{"compound": "FePaOsO6", "space_group": "C2/c", "method": "r2SCAN+U", "shortest Os–O distance [Å]": 1.96, "shortest Fe–O distance [Å]": 2.09, "shortest Pa–O distance [Å]": 2.16}
{"compound": "Co₁₃Ir₂", "space_group": "#2", "method": "DFT (r2SCAN)", "volume [Å^3/atom]": 11.5}
{"compound": "Cu₂Ga₄Te₇", "space_group": "#5", "method": "hybrid DFT (HSE06)", "calculated energy band gap [eV]": 1.42, "measured": "Cu2Ga4Te7 (sphalerite, F-43m): optical gap = 1.04 eV (300 K, absorption)"}
{"compound": "Sr₃Ag₂Fe₂O₅S₂", "space_group": "#139", "method": "DFT (r2SCAN)", "K/G": 2.03, "P-wave velocity VP [km s⁻¹]": 5.34, "shear sound velocity [km s⁻¹]": 2.91, "average sound velocity [km s⁻¹]": 3.25, "Debye temperature TD [K]": 388, "amorphous limit of the lattice thermal conductivity [W/(m K)]": 1.0}
{"compound": "K₂Ti₂O₅", "space_group": "#12", "system": "N substitutional on O (N_O) (next to 1 Ti), 1 of 20 replaced", "method": "BEEF-vdW", "remark": "doubtful: it includes the strain energy of another functional's geometry", "substitution energy [eV]": 5.47}
{"compound": "LiTl₂GeCl₅", "space_group": "#36", "method": "r2SCAN+rVV10", "E_above_hull [meV atom⁻¹]": 41, "cohesive energy Ec [eV per atom]": 3.20, "density ρ [g/cm³]": 4.69, "formation energy per atom including spin-orbit coupling [eV per atom]": -1.272}
{"compound": "Cu₂HfTe₂Se", "space_group": "#12", "method": "hybrid DFT (HSE06)", "calculated energy band gap [eV]": 0.55}
{"compound": "Cr2TaS6", "space_group": "C2/m", "method": "r2SCAN+rVV10", "elastic modulus c44 [GPa]": 27.7, "elastic modulus c55 [GPa]": 34.2, "elastic modulus c66 [GPa]": 21.0, "elastic modulus c15 [GPa]": 13.7, "elastic modulus c25 [GPa]": 4.2, "elastic modulus c35 [GPa]": 29.2}
{"compound": "CuC₂O₂N₂H₁₀Cl₂", "space_group": "#2", "method": "r2SCAN+rVV10", "shear elastic modulus [GPa]": 12.5, "Young's modulus E [GPa]": 31.5, "Poisson's coefficient ν": 0.26, "density ρ [g/cm³]": 2.18, "modulus of hydrostatic compression [GPa]": 21.6, "universal elastic anisotropy index": 2.0}
{"compound": "EuCrF6", "space_group": "Fm-3m", "method": "hybrid DFT (HSE06)", "calculated smallest valence-to-conduction band separation at the same k-point [eV]": 3.14}
{"compound": "alpha-SrGe(PO₄)₂", "method": "DFT (r2SCAN)", "volume [Å^3/atom]": 12.3, "measured": "volume = 12.17 Å³/atom (293 K, diffraction)"}
{"compound": "La2CuZn4Ge3", "space_group": "P-4m2", "method": "DFT (r2SCAN)", "La-5d N(EF) per eV per La atom": 0.34, "La-4f N(EF) per eV per La atom": 0.053, "Cu-3d N(EF) per eV per Cu atom": 0.048, "Zn-3d N(EF) per eV per Zn atom": 0.007, "Ge-4s N(EF) per eV per Ge atom": 0.014, "Ge-4p N(EF) per eV per Ge atom": 0.13}
{"compound": "B1 PbTe", "system": "Sb substitutional on Te (Sb_Te), optimal growth conditions for forming the defect", "method": "r2SCAN+rVV10 with HSE06 band edges", "E_f(q = +1, EF = E_VBM) [eV]": 1.10, "E_f(q = 0, EF = E_VBM) [eV]": 0.69, "E_f(q = -1, EF = E_VBM) [eV]": 0.70}
{"compound": "PtZnAg₂", "space_group": "#99", "method": "DFT-PBEsol", "remark": "without LO-TO splitting", "maximum zone-center phonon frequency (no LO-TO splitting) [cm⁻¹]": 206}
{"compound": "AgZn2InSe4", "space_group": "I-42m", "method": "DFT (r2SCAN)", "calculated smallest valence-to-conduction band separation at the same k-point [eV]": 0.96}
{"compound": "Nb₂MoO₈", "space_group": "#1", "method": "DFT (r2SCAN)", "remark": "signs depend on the cell's orientation", "e31 [C/m2]": -0.02, "e32 [C/m2]": -0.04, "e33 [C/m2]": 0.07, "e34 [C/m2]": 0.18, "e35 [C/m2]": 0.05, "e36 [C/m2]": 0.00}